- α-cristobalite SiO2 (P41212, no. 92): DFT (r2SCAN) atomic volume 14.4 Å³/atom [expt.: volume 14.11 Å³/atom (10 K, diffraction)]
- CoAu7 (Fm-3m, no. 225): DFT (PBEsol) (remark: not the ground state) atomic volume 16.4 Å³/atom
- Cu4Se3S (Pmn21): DFT (r2SCAN) atomic volume 19.3 Å³/atom
- Zr6GeSb2 (P-62m, no. 189): DFT (r2SCAN) atomic volume 21.9 Å³/atom